According to DFT-r2SCAN, monoclinic Ce3Y2ThS6 [#12] has a net moment of 0.0 μB/atom.
At the DFT-PBEsol level, W2O5 [C2/c] (-3% biaxial strain in the (001) plane) shows a calculated band gap of 0.0 eV.
According to optB86b-vdW, orthorhombic Ca2BiSb2 [#71] has a density of states within about 0.2 eV of the Fermi level of 0.423 states/eV per atom.
At the DFT-HSE06 level, rhombohedral Li3MoO3Br3 [#146] shows a density of 3.739 g/cm³, a mean distance to the nearest neighbour of 2.189 Å, a lattice constant a of 6.133 Å, a lattice constant c of 16.55 Å and a mean distance from the Br site to its 4 nearest neighbours of 2.598 Å.
At the DFT-r2SCAN level, orthorhombic La4InSnN [#63] shows a unscreened plasma energy of free electrons of 1.46 eV, a least unscreened plasma energy over polarisations of 1.37 eV, a lowest plasmon of 11.26 eV, a sunlight absorbed by an opaque piece of 53 %, a daylight through a 10 nm film of 37 % and a width of hyperbolic range of 0.00 eV.
According to r2SCAN+rVV10, SnB2O3H2 [P31m] has a lowest optical phonon at the zone centre (negative if imaginary) of 144.5 cm⁻¹.
According to DFT-r2SCAN, orthorhombic Zr6NbZn [#69] has an absorption of a small sphere in water (400 to 700 nm) of 14 μm²/μm³ and an absorption of a small sphere in water (700 to 1350 nm) of 3.8 μm²/μm³.
According to rVV10, Zr4FeNiBi2 [Pm] has an energy of formation of -0.3 eV/atom.
According to DFT-r2SCAN, hexagonal CoNiPt2 [#187] has a calculated band gap of 0.0 eV.
At the DFT-r2SCAN level, Bi4V2O11 [Cm] shows an electron mass (along [10−1]) of 3.1 m_e, an electron mass (along [101]) of 4.4 m_e and an electron mass (along b) of 7.6 m_e.
According to r2SCAN+rVV10, monoclinic C16H8I2N2O2 [#14] has a calculated least direct gap of 1.12 eV and a calculated band gap with spin-orbit coupling of 0.98 eV. Measurements on C16H8I2N2O2 (P21/c) find an optical gap of 1.68 eV (film, 20 nm, UV-vis absorption).
According to DFT-PBEsol, a Pb-on-Ag substitution in tetragonal ordered Ag2S0.5Se0.5 [#99] (1 in 16) (remark: doubtful: the moment doesn't fit the electron count, so bands are partly filled on this k-mesh) has a net spin moment of the cell of 0.777 μB and a largest spin moment on one atom of 0.118 μB.
At the DFT-r2SCAN level, tetragonal Ti2TaSb [#123] shows a calculated band gap of 0.0 eV.
At the r2SCAN + spin-orbit coupling level, orthorhombic KSr3Br7 [#63] shows a valence spin splitting of 0.00 meV, a valence spin splitting coefficient α of 0.00 eV Å, a conduction spin splitting of 0.00 meV and a conduction spin splitting coefficient α of 0.00 eV Å.
According to DFT-PBEsol, the (1 1 0) face of tetragonal Sc2HfIn3 [#123] (6.7 Å film) has a density of states within about 0.2 eV of the Fermi level of 1.176 states/eV per atom.
According to MACE-MPA-0 (machine-learned potential), LaCu2BiS4 [P2/m] has a volume of 22 Å³/atom.
According to HSE06 + spin-orbit coupling, holes in BN [F-43m] has a Seebeck coefficient at 300 K (doping 1e+18 per cm³) of 588 μV/K, a Seebeck coefficient at 300 K (doping 1e+19 per cm³) of 391 μV/K, a Seebeck coefficient at 300 K (doping 1e+20 per cm³) of 202 μV/K and a Seebeck coefficient at 300 K (doping 1e+21 per cm³) of 60 μV/K.
According to r2SCAN+U, Mn3F8 [P21/c] has a density of 3.56 g/cm³ and an energy above competing phases of 15 meV/atom.
At the DFT-r2SCAN level, β-potassium tetrafluoroargentate(II) shows a rms displacement along one axis at 0 K (K) of 0.060 Å, a rms displacement along one axis at 0 K (Ag) of 0.043 Å and a rms displacement along one axis at 0 K (F) of 0.071 Å.
At the r2SCAN+U level, rhombohedral CuNbO3 [#161] shows a calculated band gap of 1.5 eV. In experiments on CuNbO3 (monoclinic, C2/m), the band gap is 2.0 eV.
According to DFT-PBEsol, tetragonal Cr13CoIr2 [#123] (on the lattice of Fe13CoIr2) (remark: doubtful) has an elastic constant C13 of 171.7 GPa, an elastic constant C33 of 423.4 GPa, an elastic constant C44 of 142.4 GPa, a largest spin moment on one atom of 1.404 μB, a Poisson's ratio (Hill average) of 0.282 and a longitudinal speed of sound in a polycrystal of 6.521 km/s.
According to DFT-r2SCAN, dirhodium trioxide(II) has a highest phonon frequency of 667 cm-1, a highest longitudinal phonon frequency at gamma of 667 cm-1, a mean phonon frequency of 415 cm-1, a Debye temperature of the mean phonon frequency of 796 K, a widest phonon gap of 97 cm-1 and a zero point energy of 77.2 meV/atom.
At the DFT-r2SCAN level, BaBiPO6 [P312] shows a lowest optical phonon at the zone centre (negative if imaginary) of 93.23 cm⁻¹, a mean electronic relative permittivity of 3.950, a long-wavelength refractive index (mean over directions) of 1.987 and a birefringence (extraordinary less ordinary index) of -0.344.
At the DFT-r2SCAN level, rhombohedral Ti7VC4 [#160] shows an energy of formation of -0.8 eV/atom.